At the CAM-B3LYP level, tetragonal Ba₂OTe [P4/nmm, no. 129] shows a theoretical Eg^dir of 5.394 eV. Measurements on it find an optical gap of 2.93 eV (for light polarised perpendicular to c, at an unstated temperature, by optical absorption, on a thin flake of a single crystal). According to r2SCAN with spin–orbit coupling, hole transport in tetragonal In₂ZrBr₆ [P4/mnc, no. 128] has a max. power factor/τ (T = 300 K) of 10 ×10¹⁰ W/(m K² s), a max. power factor/τ (T = 600 K) of 16 ×10¹⁰ W/(m K² s) and a max. power factor/τ (T = 900 K) of 19 ×10¹⁰ W/(m K² s). According to r2SCAN+rVV10 shifted to the HSE06 gap, Na2CuSnSe4 [I-4] has an index of refraction at 589 nm for light polarized perpendicular to the c-axis of 2.63 and a n (E ∥ c, λ = 589 nm) of 2.33. According to DFT (r2SCAN), Ti4CrRh3 [P4/mmm] has a R at λ = 450 nm of 49 %, a R at λ = 550 nm of 49 %, a R at λ = 633 nm of 50 % and a R at λ = 650 nm of 51 %. At the DFT (PBEsol) level, monoclinic Ta₂Mo₄C₃ [C2/m, no. 12] ((001) biaxial strain, ε = -2.4%) shows a V/N of 12.3 A^3/atom. According to r2SCAN+rVV10, the (010) surface of orthorhombic BaAu₂SiSe₄ [I222, no. 23] (outermost layer 2 Se, subsurface BaAu₂Si) has a surface energy γ of 0.30 J/m². At the r2SCAN shifted to the HSE06 gap with spin–orbit coupling level, hexagonal Fr₂NaAs [P6₃/mmc, no. 194] shows a refractive index in the long-wavelength limit of 2.90, a clamped-ion dielectric permittivity ε(∞) of 8.43, a refractive index at 589 nm of 2.83, a long-wavelength Δn of 0.152, a refractive-index anisotropy at 589 nm of 0.557 and a photon energy at which the direct absorption coefficient reaches 1 μm⁻¹ of 0.58 eV. According to r2SCAN+rVV10, orthorhombic RbAuThS₃ [Cmcm, no. 63] has an energy above the convex hull of 18 meV per atom, a cohesive energy Ec of 4.95 eV atom⁻¹, a density ρ of 6.37 g cm⁻³ and an E_form (SOC) of -1.572 eV atom⁻¹.